{"compound": "lanthanum gold germanide LaAu2Ge2", "space_group": "I4/mmm", "method": "DFT (LDA)", "a [angstrom]": 4.388, "length of lattice vector c [angstrom]": 10.328, "lab value": "a = 4.422, c = 10.45 Å (ThCr2Si2-type tetragonal, 300 K, powder XRD)"}
{"compound": "MgIr2", "space_group": "P63/mmc", "method": "DFT-r2SCAN", "a [angstrom]": 5.164, "length of lattice vector c [angstrom]": 8.397, "ρ [g/cm3]": 14.00, "mean NN distance [angstrom]": 2.682, "shortest interatomic distance d_min [angstrom]": 2.501, "lab value": "a = 5.169, c = 8.385 Å (diffraction)"}
{"compound": "SnZnCu2SSe3", "space_group": "P1", "system": "In_{Sn} defect, sublattice concentration 1/4", "method": "DFT-r2SCAN", "a [angstrom]": 5.609, "unit cell dimension b [angstrom]": 5.615, "length of lattice vector c [angstrom]": 6.883, "mean distance between the dopant and its 4 nearest neighbours [angstrom]": 2.566, "relative change in volume per atom [%]": -0.170}
{"compound": "Al3AsSb2", "space_group": "Imm2", "method": "DFT-r2SCAN", "a [angstrom]": 4.254, "unit cell dimension b [angstrom]": 12.76, "length of lattice vector c [angstrom]": 6.006, "ρ [g/cm3]": 4.069, "mean NN distance [angstrom]": 2.538, "shortest As–X distance (X in the first shell) [angstrom]": 2.469}
{"compound": "TiMo2Ru", "space_group": "F-43m", "system": "at 9 GPa", "method": "DFT-r2SCAN", "a [angstrom]": 6.149, "ρ [g/cm3]": 9.736, "mean NN distance [angstrom]": 2.663, "mean Mo-site bond distance (CN = 8) [angstrom]": 2.663}
{"compound": "2H-NbSe2", "space_group": "P63/mmc", "method": "r2SCAN+D3(BJ)", "a [angstrom]": 3.459, "length of lattice vector c [angstrom]": 12.90, "ρ [g/cm3]": 6.229, "mean NN distance [angstrom]": 2.598, "shortest Se–X distance (X in the first shell) [angstrom]": 2.598, "largest Se–ligand distance in the first coordination shell [angstrom]": 2.598, "lab value": "a = 3.45 Å (hexagonal), density 6.3 g/cm³ (2H)"}
{"compound": "ordered Mg0.2Cd0.8S", "space_group": "I-4", "system": "Te_{S} defect (next to 3 Cd and 1 Mg), 5% Te doping", "method": "DFT-r2SCAN", "a [angstrom]": 9.276, "length of lattice vector c [angstrom]": 5.871, "mean distance between the dopant and its 4 nearest neighbours [angstrom]": 2.767, "relative change in volume per atom [%]": 1.723}
{"compound": "B2 barium telluride", "system": "As_{Te} defect, sublattice concentration 1/16", "method": "DFT-r2SCAN", "a [angstrom]": 4.229, "mean distance between the dopant and its 8 nearest neighbours [angstrom]": 3.582, "relative change in volume per atom [%]": -0.896}